Simulation summary

We ran r2SCAN on Os2Y2Sr3BaO12 in #201 and found that its maximum local moment m_max is 1.36 Bohr magnetons, its magnetization is 0.00 T and its energy of the lowest non-ferromagnetic order relative to the ferromagnetic state is -59 meV per magnetic atom.

We ran r²SCAN+rVV10 on Ba2P in #225 (remark: the magnetic order is undecided) and found that its maximum local moment m_max is 0.07 Bohr magnetons, its magnetization is 0.07 T and its magnitude of the spin polarisation P at the Fermi energy is 19 %.

When FeNdTe3 in #129 is calculated with HSE06+D3 (remark: 4f moments left out), the maximum local moment m_max is 3.43 Bohr magnetons, the magnetization is 0.01 T and the energy of the lowest non-ferromagnetic order relative to the ferromagnetic state is -116 meV per magnetic atom.

We ran r2SCAN on CuHgO5S in #15 and found that its maximum local moment m_max is 0.64 Bohr magnetons, its magnetization is 0.00 T and its energy of the lowest non-ferromagnetic order relative to the ferromagnetic state is -51.4 meV per magnetic atom.

We ran r2SCAN on KCo4O8 in I4/m (remark: the magnetic order is undecided) and found that its maximum local moment m_max is 0.51 Bohr magnetons, its magnetization is 0.00 T, its magnitude of the spin polarisation P at the Fermi energy is 0.00 % and its energy of the lowest non-ferromagnetic order relative to the ferromagnetic state is -2 meV per magnetic atom.

We ran r2SCAN on TcCoO3 in #161 and found that its maximum local moment m_max is 2.47 Bohr magnetons, its magnetization is 0.00 T and its energy of the lowest non-ferromagnetic order relative to the ferromagnetic state is -166 meV per magnetic atom.

When V3ZnO8 in #45 is calculated with r2SCAN (remark: the magnetic order is undecided), the maximum local moment m_max is 0.66 Bohr magnetons, the magnetization is 0.08 T and the energy of the lowest non-ferromagnetic order relative to the ferromagnetic state is 0.0 meV per magnetic atom.

We ran r2SCAN on Hg2Cr2C in #164 and found that its maximum local moment m_max is 2.18 Bohr magnetons, its magnetization is 0.00 T, its magnitude of the spin polarisation P at the Fermi energy is 0.00 % and its energy of the lowest non-ferromagnetic order relative to the ferromagnetic state is -189 meV per magnetic atom.

We ran r2SCAN on Al2Ti6C in #225 and found that its maximum local moment m_max is 0.21 Bohr magnetons, its magnetization is 0.20 T, its magnitude of the spin polarisation P at the Fermi energy is 66 % and its energy of the lowest non-ferromagnetic order relative to the ferromagnetic state is 4 meV per magnetic atom.

We ran r2SCAN on InCu6O8 in #225 and found that its maximum local moment m_max is 0.54 Bohr magnetons, its magnetization is 0.05 T, its magnitude of the spin polarisation P at the Fermi energy is 4 % and its energy of the lowest non-ferromagnetic order relative to the ferromagnetic state is -44 meV per magnetic atom.

When KNaRuO4 in Pnna is calculated with r2SCAN, the maximum local moment m_max is 0.82 Bohr magnetons, the magnetization is 0.00 T and the energy of the lowest non-ferromagnetic order relative to the ferromagnetic state is -49 meV per magnetic atom.

When Ni2CuO3 in #40 is calculated with HSE06, the maximum local moment m_max is 1.66 Bohr magnetons and the magnetization is 0.00 T.

When KTiO2 in R-3m is calculated with r2SCAN (remark: the magnetic order is undecided), the maximum local moment m_max is 0.67 Bohr magnetons, the magnetization is 0.00 T, the magnitude of the spin polarisation P at the Fermi energy is 0.00 % and the energy of the lowest non-ferromagnetic order relative to the ferromagnetic state is -4 meV per magnetic atom.

We ran r²SCAN+rVV10 on Ca5Sb3 in #193 (remark: the magnetic order is undecided) and found that its maximum local moment m_max is 0.07 Bohr magnetons, its magnetization is 0.05 T and its magnitude of the spin polarisation P at the Fermi energy is 22 %.

We ran r²SCAN+U on A-site-ordered perovskite Fe4Cu3BiO12 and found that its maximum local moment m_max is 3.92 Bohr magnetons, its magnetization is 0.00 T and its energy of the lowest non-ferromagnetic order relative to the ferromagnetic state is -191 meV per magnetic atom.

We ran r2SCAN on GdInO3 in P63cm (remark: the magnetic order is undecided) and found that its maximum local moment m_max is 6.88 Bohr magnetons, its magnetization is 0.38 T and its energy of the lowest non-ferromagnetic order relative to the ferromagnetic state is -3 meV per magnetic atom.

When CrAcGe3 in #194 is calculated with r2SCAN, the maximum local moment m_max is 3.01 Bohr magnetons, the magnetization is 0.00 T, the magnitude of the spin polarisation P at the Fermi energy is 0.00 % and the energy of the lowest non-ferromagnetic order relative to the ferromagnetic state is -56 meV per magnetic atom.

We ran r2SCAN on PtCo2Mo in #119 and found that its maximum local moment m_max is 1.72 Bohr magnetons, its magnetization is 0.62 T, its magnitude of the spin polarisation P at the Fermi energy is 24 % and its energy of the lowest non-ferromagnetic order relative to the ferromagnetic state is 19 meV per magnetic atom.

When potassium ferrite in #33 is calculated with r²SCAN+U, the maximum local moment m_max is 3.68 Bohr magnetons, the magnetization is 0.00 T and the energy of the lowest non-ferromagnetic order relative to the ferromagnetic state is -315 meV per magnetic atom. In the lab, KFeO2 (Pbca) shows an ordered moment of 3.91 μB (for Fe).

We ran r2SCAN on Zn2Mg3O5 in #156 and found that its maximum local moment m_max is 0.19 Bohr magnetons, its magnetization is 0.00 T, its magnitude of the spin polarisation P at the Fermi energy is 48 % and its energy of the lowest non-ferromagnetic order relative to the ferromagnetic state is 7 meV per magnetic atom.

When Ba7Cu24SnO32 in Fmm2 is calculated with r²SCAN+U, the maximum local moment m_max is 0.63 Bohr magnetons and the magnetization is 0.00 T.

When Al2FeZnTe6 in #1 is calculated with r²SCAN+rVV10, the maximum local moment m_max is 3.38 Bohr magnetons, the magnetization is 0.00 T and the energy of the lowest non-ferromagnetic order relative to the ferromagnetic state is -12 meV per magnetic atom.

We ran r2SCAN on MoRuAu2O6 in #143 (remark: the magnetic order is undecided) and found that its maximum local moment m_max is 1.31 Bohr magnetons, its magnetization is 0.07 T and its magnitude of the spin polarisation P at the Fermi energy is 31 %.

We ran r²SCAN+rVV10 on NbGaTe3 in #5 (remark: the magnetic order is undecided) and found that its maximum local moment m_max is 0.56 Bohr magnetons, its magnetization is 0.00 T, its magnitude of the spin polarisation P at the Fermi energy is 0.00 % and its energy of the lowest non-ferromagnetic order relative to the ferromagnetic state is -4 meV per magnetic atom.

We ran r2SCAN on Co2Ba5N4 in #130 and found that its maximum local moment m_max is 1.58 Bohr magnetons, its magnetization is 0.17 T and its energy of the lowest non-ferromagnetic order relative to the ferromagnetic state is 6 meV per magnetic atom.

We ran r2SCAN on CoMoMg in #216 and found that its maximum local moment m_max is 0.59 Bohr magnetons, its magnetization is 0.00 T, its magnitude of the spin polarisation P at the Fermi energy is 0.00 % and its energy of the lowest non-ferromagnetic order relative to the ferromagnetic state is -6 meV per magnetic atom.

We ran r²SCAN+rVV10 on Sn2MoTe5 in Cm (remark: the magnetic order is undecided) and found that its maximum local moment m_max is 1.18 Bohr magnetons, its magnetization is 0.03 T, its magnitude of the spin polarisation P at the Fermi energy is 2 % and its energy of the lowest non-ferromagnetic order relative to the ferromagnetic state is -11 meV per magnetic atom.

When cobalt(II) telluride in #194 is calculated with r2SCAN, the maximum local moment m_max is 1.53 Bohr magnetons, the magnetization is 0.00 T, the magnitude of the spin polarisation P at the Fermi energy is 0.00 % and the energy of the lowest non-ferromagnetic order relative to the ferromagnetic state is -10 meV per magnetic atom.

When Li2Co2(SO4)3 in Pbcn is calculated with r²SCAN+U, the maximum local moment m_max is 2.64 Bohr magnetons, the magnetization is 0.00 T and the energy of the lowest non-ferromagnetic order relative to the ferromagnetic state is -3 meV per magnetic atom.

When FeCoNiCuSr2N4 in #1 is calculated with r2SCAN, the maximum local moment m_max is 2.95 Bohr magnetons, the magnetization is 0.00 T and the magnitude of the spin polarisation P at the Fermi energy is 100 %.

When BiFeSiO5 in Cc is calculated with r²SCANh, the maximum local moment m_max is 3.89 Bohr magnetons, the magnetization is 0.00 T and the energy of the lowest non-ferromagnetic order relative to the ferromagnetic state is -112 meV per magnetic atom.

We ran r2SCAN on RuSr4O6 in #167 and found that its maximum local moment m_max is 1.17 Bohr magnetons, its magnetization is 0.00 T and its energy of the lowest non-ferromagnetic order relative to the ferromagnetic state is -7 meV per magnetic atom.